First-principles data

When the Sr-Ir compound Sr₂Ir (space group C2/m) is calculated with r2SCAN meta-GGA, the hull distance is 106 meV per atom, the E_coh is 3.73 eV atom⁻¹, the D(EF) is 0.51 per eV per atom, the unenhanced Sommerfeld coefficient γ is 3.63 mJ/(mol K²), the crystallographic density Dx is 6.40 g/cm^3 and the formation enthalpy with spin-orbit coupling is -0.138 eV atom⁻¹. We ran PBEsol+DMFT on L12 Ni₃In (+2.4% uniaxial strain along [001]) and found that its Sommerfeld coefficient γ is 26.804 mJ/(mol K²). In the lab, Ni3In (P63/mmc) shows a Sommerfeld coefficient of 51.6 mJ/(mol K²) (with the phonons' share taken from Ni₃Sn, at a low temperature, from the heat capacity, on a sintered polycrystal). We ran r²SCAN+U on Sc₂V₄O₉ (scandium vanadium oxide) (space group P2/c) and found that its Cv(50 K) is 18 J/(mol K), its Cv(100 K) is 86 J/(mol K), its Cv(200 K) is 214 J/(mol K), its Cv(298 K) is 282 J/(mol K), its Cv(600 K) is 346 J/(mol K) and its Cv(1000 K) is 364 J/(mol K). We ran PBEsol+DMFT on Sr₂CoPt₃Si₄ (strontium cobalt platinum silicide) (space group P4̄m2) and found that its Sommerfeld coefficient γ is 22.42 mJ/(mol K²). We ran r²SCAN+rVV10 on Cu₃NpCl₈ (copper neptunium chloride) (space group P1̄) and found that its hull distance is 56 meV per atom, its E_coh is 3.62 eV atom⁻¹, its D(EF) is 0.47 per eV per atom, its unenhanced Sommerfeld coefficient γ is 13.3 mJ/(mol K²), its crystallographic density Dx is 4.38 g/cm^3 and its formation enthalpy with spin-orbit coupling is -1.298 eV atom⁻¹. We ran r2SCAN meta-GGA on LaBe₃As₃ (lanthanum beryllium arsenide) (space group Pnma) and found that its hull distance is 0.0 meV per atom, its E_coh is 4.10 eV atom⁻¹, its D(EF) is 0.017 per eV per atom, its unenhanced Sommerfeld coefficient γ is 0.28 mJ/(mol K²) and its crystallographic density Dx is 5.15 g/cm^3. We ran r2SCAN meta-GGA on Y3Pt2Ge4 (space group C2/m) and found that its hull distance is 3 meV per atom, its E_coh is 5.41 eV atom⁻¹, its D(EF) is 0.38 per eV per atom, its unenhanced Sommerfeld coefficient γ is 8.10 mJ/(mol K²), its crystallographic density Dx is 8.43 g/cm^3 and its formation enthalpy with spin-orbit coupling is -1.046 eV atom⁻¹. When the Cr-Mn-Pd compound CrMnPd₆ (space group P4/mmm) is calculated with r2SCAN meta-GGA, the hull distance is 5 meV per atom, the E_coh is 4.17 eV atom⁻¹, the D(EF) is 0.99 per eV per atom, the unenhanced Sommerfeld coefficient γ is 18.72 mJ/(mol K²) and the crystallographic density Dx is 10.45 g/cm^3. We ran PBEsol+DMFT on the Cr-Ir compound CrIr₃ (space group Pm3̄m) (-1.5% biaxial strain in the (110) plane) and found that its Sommerfeld coefficient γ is 16.200 mJ/(mol K²). We ran r2SCAN meta-GGA on the Nb-Mn-Fe compound Nb₂MnFe₃ (space group R3̄m) and found that its hull distance is 44 meV per atom, its E_coh is 5.04 eV atom⁻¹, its D(EF) is 0.78 per eV per atom, its unenhanced Sommerfeld coefficient γ is 11.04 mJ/(mol K²) and its crystallographic density Dx is 8.23 g/cm^3. When MoSn₃Se₈ (molybdenum tin selenide) (space group P3̄m1) is calculated with PBEsol+DMFT, the Sommerfeld coefficient γ is 9.49 mJ/(mol K²). We ran r²SCAN+DMFT at 600 K with a fixed double counting on Cr₃B₄ (chromium boride) (space group Immm) (double counting: fixed, bands: r2scan, kelvin: 600) and found that its spectral weight on magnetic ions normalised to the total at the poorer edge of the DMFT energy gap, assigned 0 if there is no gap or a broad band sets it is 0.00 % and its electronic heat capacity coefficient by DMFT is 11.97 mJ/(mol K²).